DFT results

monoclinic LiSbS (P21/m) by HSE06 hybrid DFT → calculated electronic band gap 0.00 eV
C18H26Lu2N2O20 (P-1) by HSE06 hybrid DFT → calculated electronic band gap 4.74 eV
trigonal WO3 (tungsten trioxide) (P31m) by HSE06 hybrid DFT → calculated electronic band gap 3.68 eV; vs measured: WO3 (monoclinic, P21/c): band gap 2.8 eV
monoclinic C14H8N2 (C2/c) by HSE06 hybrid DFT → calculated electronic band gap 3.66 eV
monoclinic Au4Rh2La3 (C2/m) by r2SCAN meta-GGA → calculated electronic band gap 0.00 eV
tetragonal Pb4CdS5 (I4/mmm), +2% uniaxial strain along [100] by evGW@r2SCAN → calculated electronic band gap 1.18 eV
CrCl3·6H2O (C2/c) by HSE06 hybrid DFT → calculated electronic band gap 4.57 eV
orthorhombic Sc2SeS2 (Fddd) by HSE06 hybrid DFT → calculated electronic band gap 1.62 eV
orthorhombic IrMo (Pnma), -3% uniaxial strain along [001] by MS1 → calculated electronic band gap 0.00 eV; vs measured: unstrained IrMo (Pmma): band gap 0 eV (a metal, no gap)
orthorhombic Al2GaP3 (Imm2), +2% biaxial strain in the (001) plane by RS-DDH → calculated electronic band gap 1.99 eV
CsNaRu2O8 (C2/m) by HSE06 hybrid DFT → calculated electronic band gap 1.57 eV
rhombohedral Cr6W7 (R-3m) by r2SCAN meta-GGA → calculated electronic band gap 0.00 eV
trigonal V2Hf3CN4 (P3m1) by optB86b-vdW → calculated electronic band gap 0.00 eV
GaAl2B2As5 (R3m) by PBE0-1/3 → calculated electronic band gap 2.35 eV
monoclinic W2S3 (P21/m) by DFT-LDA → calculated electronic band gap 0.00 eV
La2Mo3O12 (P-421m) by r2SCAN meta-GGA → calculated electronic band gap 4.17 eV; vs measured: La2Mo3O12 (crystalline La2Mo3O12 with isolated MoO4 tetrahedra, C2/c): band gap 3.6 eV (powder, diffuse reflectance)
KUS2 (R-3m) by r2SCAN+rVV10 → calculated electronic band gap 0.00 eV
tetragonal PdAgTe (P4/nmm) by HSE06 hybrid DFT → calculated electronic band gap 0.00 eV
rhombohedral Nb6LuCl18 (R-3) by HSE06 hybrid DFT → calculated electronic band gap 0.64 eV
orthorhombic CdSb (cadmium antimonide) (Pbca), on the r2SCAN+rVV10 structure by G0W0 from HSE06 → calculated electronic band gap 0.54 eV; vs measured: band gap 0.48 eV (orthorhombic)
orthorhombic ZrZnCu2Se4 (Fmm2) by HSE06 hybrid DFT → calculated electronic band gap 1.81 eV
orthorhombic AlLaBaO4 (P212121) by r2SCAN meta-GGA → calculated electronic band gap 5.04 eV
trigonal Cu3K2Si4O8Te2 (P-3m1) by r2SCAN meta-GGA → calculated electronic band gap 0.00 eV
orthorhombic ordered In0.8Al0.2P0.8Sb0.2 (Imm2) by HSE06 hybrid DFT → calculated electronic band gap 1.03 eV
monoclinic Mg2C3 (magnesium sesquicarbide) (C2/m), (100) slab, 14.0 Å film by DFT (PBEsol) → calculated electronic band gap 0.79 eV
monoclinic SiP2O7 (P21/c) by HSE06 hybrid DFT → calculated electronic band gap 8.25 eV
Sn3ZrS4Se4 (P2/m) by GW (G0W0 from r2SCAN) → calculated electronic band gap 1.02 eV
tetragonal Ca3Al2O6 (tricalcium aluminate) (I4/mmm) by PBE0 → calculated electronic band gap 4.94 eV
XA-type CoFe2Si by HSE06 hybrid DFT → calculated electronic band gap 0.00 eV
rhombohedral NiMgO3 (R-3) by GW (G0W0 from r2SCAN) → calculated electronic band gap 2.53 eV
cubic calcium fluoride by HSE06 hybrid DFT → calculated electronic band gap 9.53 eV; vs measured: band gap 11.8 eV
triclinic C18H10O4 (P-1) by HSE06 hybrid DFT → calculated electronic band gap 1.97 eV